Simulation summary

DFT-r2SCAN gives niobium nitride (Nb$_{3}$N) (Pnma) a volumetric mass density of 8.04 g cm⁻³, an E$_{compound}$ − E$_{competing}$ phases of 76 meV per atom, a cohesive energy per atom of 6.73 eV atom⁻¹ and a DOS(E$_{F}$) of 0.30 per eV per atom.

DFT-r2SCAN gives intermetallic Co$_{2}$Ni$_{2}$IrAl$_{5}$ (C2/m) a volumetric mass density of 7.796 g cm⁻³, a mean NN distance of 2.460 Å, a unit-cell edge length a of 11.99 Å, a lattice parameter b of 4.116 Å, a c lattice constant of 5.009 Å and an interaxial angle β in the conventional cell of 104.3 degrees.

r²SCAN+rVV10 predicts that ordered Hg$_{0.5}$Zn$_{0.5}$SnSb$_{2}$ (I-4) has a volumetric mass density of 6.28 g cm⁻³, an E$_{compound}$ − E$_{competing}$ phases of 24 meV per atom, a cohesive energy per atom of 2.56 eV atom⁻¹ and a DOS(E$_{F}$) of 0.00 per eV per atom.

r²SCAN+rVV10 gives glassy GeSbTeSe (atomic ratio Ge:Sb:Te:Se = 10:21:59:10) (remark: a learned potential made the glass) a specific mass of 5.62 g cm⁻³.

r²SCAN+rVV10 gives aluminum tin oxide (Al$_{4}$SnO$_{7}$) (C2/c) a volumetric mass density of 3.62 g cm⁻³, an E$_{compound}$ − E$_{competing}$ phases of 153 meV per atom and a cohesive energy per atom of 6.10 eV atom⁻¹.

r²SCAN+U gives Mg$_{3}$Fe$_{8}$Cr(SO$_{4}$)$_{8}$F$_{8}$ (P-1) a volumetric mass density of 3.37 g cm⁻³.

r²SCAN+U predicts that yttrium silver nickel oxide (Y$_{2}$AgNiO$_{5}$) (Immm) has a volumetric mass density of 5.77 g cm⁻³ and an E$_{compound}$ − E$_{competing}$ phases of 99 meV per atom.

r²SCAN+rVV10 predicts that BaPbOTe (Pnma) has a volumetric mass density of 7.05 g cm⁻³, an E$_{compound}$ − E$_{competing}$ phases of -28 meV per atom and a cohesive energy per atom of 4.44 eV atom⁻¹.

DFT-r2SCAN gives intermetallic Ag$_{4}$Zn$_{5}$Ga (P4/mmm) a volumetric mass density of 8.77 g cm⁻³.

r²SCAN+rVV10 gives bismuth gallium oxide (BiGa$_{2}$O$_{5}$) (P2$_{1}$/c) a volumetric mass density of 7.41 g cm⁻³, an E$_{compound}$ − E$_{competing}$ phases of 39 meV per atom and a cohesive energy per atom of 4.60 eV atom⁻¹.

DFT-r2SCAN gives indium germanide (In$_{3}$Ge$_{2}$) (P2$_{1}$/m) a volumetric mass density of 6.26 g cm⁻³, a cohesive energy per atom of 2.97 eV atom⁻¹ and a DOS(E$_{F}$) of 0.27 per eV per atom.

DFT-r2SCAN predicts that intermetallic Nb$_{5}$Fe (Cmmm) has a volumetric mass density of 8.52 g cm⁻³.

r²SCAN+rVV10 gives glassy Al–Si–O–N (32.1 at.% Al, 10.1 at.% Si, 36.4 at.% O and 21.4 at.% N) (remark: a learned potential made the glass) a specific mass of 3.06 g cm⁻³.

rVV10 predicts that TiPt$_{2}$Se$_{5}$Te (P3m1) has a volumetric mass density of 7.619 g cm⁻³, a mean NN distance of 2.598 Å, a unit-cell edge length a of 3.787 Å, a c lattice constant of 16.86 Å and a mean bond length between the Ti site and its 6 nearest neighbours of 2.712 Å.

DFT-r2SCAN predicts that iron silicide (Fe$_{9}$Si) (P4/mmm) has a volumetric mass density of 7.59 g cm⁻³, an E$_{compound}$ − E$_{competing}$ phases of 44 meV per atom, a cohesive energy per atom of 4.73 eV atom⁻¹ and a DOS(E$_{F}$) of 0.53 per eV per atom. Measurements on Fe0.9Si0.1 (disordered bcc solid solution, Im-3m) find a density of 7.55 g/cm³ (298 K, approximate value).

DFT-r2SCAN gives zinc lead sulfide (ZnPb$_{3}$S$_{4}$) (R-3m) a volumetric mass density of 7.118 g cm⁻³, a mean NN distance of 2.841 Å, a unit-cell edge length a of 4.042 Å, a c lattice constant of 40.33 Å and a mean bond length between the Zn site and its 6 nearest neighbours of 2.666 Å.

DFT-r2SCAN gives TlBrF (P4/mbm) a volumetric mass density of 6.31 g cm⁻³, an E$_{compound}$ − E$_{competing}$ phases of 28 meV per atom and a cohesive energy per atom of 2.79 eV atom⁻¹.

r²SCAN+D3(BJ) gives ilmenite-type MgGeO3 (R-3) a volumetric mass density of 5.015 g cm⁻³, a mean NN distance of 1.891 Å, a unit-cell edge length a of 4.931 Å, a c lattice constant of 13.67 Å and a shortest distance between magnesium and a neighbouring atom of 2.009 Å. As measured, MgGeO3 (R-3) has a density of 4.97 g/cm³ (ilmenite) and a = 4.932, c = 13.723 Å (ilmenite, 40 K, X-ray powder diffraction).

DFT-r2SCAN predicts that a-CoFeHf (atomic ratio Co:Fe:Hf = 67:21:12) (remark: a learned potential made the glass) has a gravimetric density of 9.781 g cm⁻³, an average coordination number Z of 12.6, a bond length (mean) of 2.600 Å and a formation energy relative to the pure elements of -0.014 eV atom⁻¹.

DFT-PBEsol gives CaIrGe2 (R-3m) a volumetric mass density of 8.271 g cm⁻³, a mean NN distance of 2.633 Å, a unit-cell edge length a of 4.142 Å, a c lattice constant of 15.30 Å and a mean bond length between the Ca site and its 6 nearest neighbours of 2.959 Å.

r²SCAN+rVV10 predicts that glassy In–Sn–Ga–O (19.2 at.% In, 12 at.% Sn, 6.4 at.% Ga and 62.4 at.% O) (remark: a learned potential made the glass) has a gravimetric density of 6.519 g cm⁻³, an elastic modulus of 114.977 GPa, an average cation coordination of 5.559, a bond length (mean) of 2.093 Å and a formation energy relative to the pure elements of -1.814 eV atom⁻¹.

r²SCAN+rVV10 gives Sb(BF4)F4 (Cmcm) a volumetric mass density of 3.69 g cm⁻³, an E$_{compound}$ − E$_{competing}$ phases of 37 meV per atom and a cohesive energy per atom of 4.25 eV atom⁻¹.

DFT-r2SCAN predicts that Sc3ZnAlIn (I4/mmm) has a volumetric mass density of 4.729 g cm⁻³, a mean NN distance of 2.942 Å, a unit-cell edge length a of 4.751 Å, a c lattice constant of 21.29 Å, an avg. distance from Al to its 14 NNs of 3.194 Å and an avg. distance from In to its 14 NNs of 3.194 Å.

DFT-r2SCAN gives ordered KIn$_{0.75}$Ga$_{0.25}$S$_{2}$ (P1) a volumetric mass density of 3.078 g cm⁻³, a mean NN distance of 2.566 Å, a unit-cell edge length a of 6.501 Å, a lattice parameter b of 6.506 Å, a c lattice constant of 10.55 Å and an avg. distance from In to its 4 NNs of 2.478 Å.

DFT-r2SCAN gives iridium rhodium silicide (IrRh$_{5}$Si$_{4}$) (C2/m) a volumetric mass density of 9.819 g cm⁻³, a mean NN distance of 2.402 Å, a unit-cell edge length a of 12.29 Å, a lattice parameter b of 3.962 Å, a c lattice constant of 6.858 Å and an interaxial angle β in the conventional cell of 123.9 degrees.

r²SCAN+rVV10 gives β-AgBiSe$_{2}$ a volumetric mass density of 8.08 g cm⁻³ and a cohesive energy per atom of 3.11 eV atom⁻¹. In the lab, AgBiSe2 (P-3m1) shows a density of 7.95 g/cm³ (300 K, X-ray density).

DFT-r2SCAN predicts that barium copper sulfide (BaCuS$_{3}$) (P2$_{1}$/c) has a volumetric mass density of 4.01 g cm⁻³, an E$_{compound}$ − E$_{competing}$ phases of 105 meV per atom and a cohesive energy per atom of 3.97 eV atom⁻¹.

DFT-r2SCAN predicts that scandium hafnium nitride (ScHfN) (P-6m2) has a volumetric mass density of 8.51 g cm⁻³, an E$_{compound}$ − E$_{competing}$ phases of 121 meV per atom, a cohesive energy per atom of 6.41 eV atom⁻¹ and a DOS(E$_{F}$) of 0.31 per eV per atom.

DFT-r2SCAN predicts that Ba2Au5Ga5 (Amm2) has a volumetric mass density of 10.3 g cm⁻³.

DFT-r2SCAN gives barium iridium oxide (Ba$_{2}$IrO$_{3}$) (Immm) a volumetric mass density of 8.17 g cm⁻³, an E$_{compound}$ − E$_{competing}$ phases of 63 meV per atom, a cohesive energy per atom of 5.41 eV atom⁻¹ and a DOS(E$_{F}$) of 0.27 per eV per atom.

r²SCAN+rVV10 predicts that GeSbSe4 (P-1) has a volumetric mass density of 4.85 g cm⁻³, an E$_{compound}$ − E$_{competing}$ phases of 56 meV per atom and a cohesive energy per atom of 3.16 eV atom⁻¹.

DFT-r2SCAN predicts that ordered Sc$_{0.5}$In$_{0.5}$N (I4$_{1}$/amd) has a volumetric mass density of 6.48 g cm⁻³ and a cohesive energy per atom of 5.01 eV atom⁻¹.